formula & method & unit-cell volume \\
\hline
AlFe (CsCl type, Pm-3m, 2 atoms per cell) & experiment & 24.39 Å³, or 12.19 Å³ per atom \\
SiC (β (fcc), F-43m, 8 atoms per cell) & experiment & 82.82 Å³, or 10.35 Å³ per atom \\
Ru (hcp, P63/mmc, 2 atoms per cell) & experiment & 27.15 Å³, or 13.57 Å³ per atom \\
Na3SiH3O5 (P21/c, Z = 4, diffraction) & experiment & 505.2 Å³, or 10.53 Å³ per atom \\
TlCl (CsCl type, Pm-3m, Z = 1, X-ray diffraction) & experiment & 57.07 Å³, or 28.53 Å³ per atom \\
AlFeCo2 (Fm-3m, 16 atoms per cell, polycrystal, X-ray diffraction) & experiment & 188.1 Å³, or 11.76 Å³ per atom \\
Zr6BCl14 (Cmce, 84 atoms per cell, diffraction) & experiment & 2079 Å³, or 24.75 Å³ per atom \\
MgH12Cl2O6 (C2/m, Z = 2, diffraction) & experiment & 424.7 Å³, or 10.11 Å³ per atom \\
CeCoIn5 (P4/mmm, Z = 1, time-of-flight neutron powder diffraction) & experiment & 160.7 Å³, or 22.95 Å³ per atom \\
Al2SiO5 (Pnma, Z = 4, 298 K, diffraction) & experiment & 332.3 Å³, or 10.38 Å³ per atom \\
Mn2P (Fe2P type, P-62m, Z = 3) & experiment & 110.4 Å³, or 12.27 Å³ per atom \\
MgMoH2O5 (P-1, 18 atoms per cell, diffraction) & experiment & 212.2 Å³, or 11.79 Å³ per atom \\
H2O (P41212, 36 atoms per cell, diffraction) & experiment & 309.4 Å³, or 8.59 Å³ per atom \\
FeB (Pnma, Z = 4, diffraction) & experiment & 65.61 Å³, or 8.20 Å³ per atom \\
CePd3S4 (Pm-3n, 16 atoms per cell) & experiment & 302.5 Å³, or 18.91 Å³ per atom \\
CaFe2As2 (I4/mmm, Z = 2) & experiment & 175.9 Å³, or 17.59 Å³ per atom \\
C4H7P2O6NS2 (P-1, 44 atoms per cell, 193 K, diffraction) & experiment & 469.8 Å³, or 10.68 Å³ per atom \\
FeSe (P4/nmm, 4 atoms per cell, powder X-ray diffraction) & experiment & 78.5 Å³, or 19.62 Å³ per atom \\
CaCO3 (calcite, R-3c, hexagonal axes, Z = 6, X-ray powder diffraction) & experiment & 368.2 Å³, or 12.27 Å³ per atom \\
KYF4 (P32, Z = 18, 293 K, diffraction) & experiment & 1709 Å³, or 15.83 Å³ per atom \\
CsSnCl3 (P21/c, 20 atoms per cell, diffraction) & experiment & 686.1 Å³, or 34.30 Å³ per atom \\
Ga2CuCl8 (P21/c, Z = 2, diffraction) & experiment & 592.6 Å³, or 26.94 Å³ per atom \\
MgPdSb (F-43m, 12 atoms per cell, polycrystal, powder XRD) & experiment & 248.2 Å³, or 20.68 Å³ per atom \\
MgV2O4 (spinel, Fd-3m, 56 atoms per cell) & experiment & 593.8 Å³, or 10.60 Å³ per atom \\
Cd (hexagonal, P63/mmc, 2 atoms per cell) & experiment & 43.18 Å³, or 21.59 Å³ per atom \\
Te2H2O3F4 (Fdd2, 88 atoms per cell, diffraction) & experiment & 1159 Å³, or 13.17 Å³ per atom \\
CaTi4Cu3O12 (Im-3, 40 atoms per cell, diffraction) & experiment & 403.7 Å³, or 10.09 Å³ per atom \\
Y2Te3MoO12 (Pnma, 72 atoms per cell, 298 K, diffraction) & experiment & 1004 Å³, or 13.95 Å³ per atom \\
NiTe (NiAs type, P63/mmc, 4 atoms per cell) & experiment & 72.6 Å³, or 18.15 Å³ per atom \\
ZrSiS (tetragonal PbFCl type, P4/nmm, 6 atoms per cell, single crystal, 293 K, single-crystal X-ray diffraction) & experiment & 101.3 Å³, or 16.88 Å³ per atom \\
Co (face-centred cubic, Fm-3m, 4 atoms per cell, 300 K, powder X-ray diffraction) & experiment & 44.58 Å³, or 11.14 Å³ per atom \\
VGaRu2 (Fm-3m, Z = 4) & experiment & 214.8 Å³, or 13.43 Å³ per atom \\